Calculated properties

Within r2SCAN meta-GGA, NbCrMn$_4$ [F$\bar{4}$3m] is found to have an average volume per atom of 14.1 Å³/atom. Within r²SCAN+D3(BJ), PtNO$_2$F$_6$ [Cmmm] (-0.8% uniaxial strain along [010]) is found to have an average volume per atom of 12.4 Å³/atom. Sc$_4$BiSe$_3$ [Pmmm] was studied in DFT (PBEsol), where its average volume per atom equals 21.3 Å³/atom. HfCoZn [Cmcm] was studied in HSE12s+SOC, where its average volume per atom equals 15.5 Å³/atom. Within DFT (PBEsol), TaIrRhZn [I$\bar{4}$m2] is found to have an average volume per atom of 14.5 Å³/atom. Within r2SCAN meta-GGA, Mg2PtSn [P63/mmc] is found to have an average volume per atom of 19.5 Å³/atom. Within r2SCAN meta-GGA, Hf$_2$ZrN [Cmmm] is found to have an average volume per atom of 17.6 Å³/atom. RhAl$_3$ [Pmmn] was studied in DFT (PBEsol), where its average volume per atom equals 14.3 Å³/atom. Within MACE-MPA-0 (machine-learned potential), Ti$_3$Co$_3$Si$_2$Ge [P$\bar{6}$] is found to have an average volume per atom of 13.2 Å³/atom. Within OFR2, TaO [P4/nmm] is found to have an average volume per atom of 11.3 Å³/atom. Experimentally, TaO (Fm-3m) has a volume of 10.50 Å³/atom (diffraction). ordered Mg$_{0.2}$Hg$_{0.8}$S$_{0.2}$Te$_{0.8}$ [I$\bar{4}$m2] (-0.75% biaxial strain in the (001) plane) was studied in N12, where its average volume per atom equals 32.7 Å³/atom. Within HSE06 hybrid DFT, BaSr5Zr6O18 [P-6m2] is found to have an average volume per atom of 14.8 Å³/atom.